Calculations on Ca2Fe2O5 (#62) with B3LYP yield an effective isotropic shear modulus μ of 58.9 GPa, a Young's modulus of a randomly oriented polycrystal of 154 GPa, a Poisson's ratio (polycrystalline average) of 0.304, an elastic constant C11 of 209 GPa, an elastic constant C12 of 91.7 GPa and an elastic constant C13 of 87.9 GPa.
With revPBE, we obtain for rocksalt CrN (#225) an effective isotropic shear modulus μ of 151 GPa, a Young's modulus of a randomly oriented polycrystal of 374 GPa and a Poisson's ratio (polycrystalline average) of 0.237. In the lab, CrN (Fm-3m) shows a Young's modulus of 400 GPa (298 K). In the lab, CrN (Fm-3m) shows a Poisson's ratio of 0.22 (film).
With r²SCAN+D4, we obtain for Th3P4-type La3S4 an effective isotropic shear modulus μ of 29.6 GPa, a Young's modulus of a randomly oriented polycrystal of 79.1 GPa, a Poisson's ratio (polycrystalline average) of 0.338, an elastic constant C11 of 119 GPa, an elastic constant C12 of 63.0 GPa and an elastic constant C13 of 63.0 GPa.
With BEEF-vdW, we obtain for NbIr (#123) an effective isotropic shear modulus μ of 105 GPa, a Young's modulus of a randomly oriented polycrystal of 276 GPa, a Poisson's ratio (polycrystalline average) of 0.317, an elastic constant C11 of 425 GPa, an elastic constant C12 of 130 GPa and an elastic constant C13 of 183 GPa. As measured, it has a Young's modulus of 268 GPa (L1_0).
Calculations on Re2P (#62) with vdW-DF-cx yield an effective isotropic shear modulus μ of 195 GPa, a Young's modulus of a randomly oriented polycrystal of 486 GPa, a Poisson's ratio (polycrystalline average) of 0.246, an elastic constant C11 of 664 GPa, an elastic constant C12 of 216 GPa and an elastic constant C13 of 204 GPa.
With HSEsol, we obtain for tellurobismuthite (Bi2Te3) an effective isotropic shear modulus μ of 18.6 GPa, a Young's modulus of a randomly oriented polycrystal of 45.9 GPa, a Poisson's ratio (polycrystalline average) of 0.235, an elastic constant C11 of 73.5 GPa, an elastic constant C12 of 19.8 GPa and an elastic constant C13 of 17.7 GPa. Measurements on it find a shear modulus of 18 GPa (polycrystal, 300 K, resonant ultrasound), a Young's modulus of 47 GPa (polycrystal, 300 K, resonant ultrasound), a C11 of 68.47 GPa (single crystal, 300 K), a C12 of 21.8 GPa (280 K, ultrasound) and a C13 of 27.04 GPa (single crystal, 300 K, sound velocity).
Calculations on Ti2GeC MAX phase (#194) with LDA yield an effective isotropic shear modulus μ of 121 GPa, a Young's modulus of a randomly oriented polycrystal of 296 GPa, a Poisson's ratio (polycrystalline average) of 0.225, an elastic constant C11 of 324 GPa, an elastic constant C12 of 90.0 GPa and an elastic constant C13 of 115 GPa.
With vdW-DF3-opt2, we obtain for dwornikite (NiSO4·H2O) an effective isotropic shear modulus μ of 33.4 GPa, a Young's modulus of a randomly oriented polycrystal of 86.7 GPa, a Poisson's ratio (polycrystalline average) of 0.299, an elastic constant C11 of 177 GPa, an elastic constant C12 of 73.1 GPa and an elastic constant C13 of 44.3 GPa.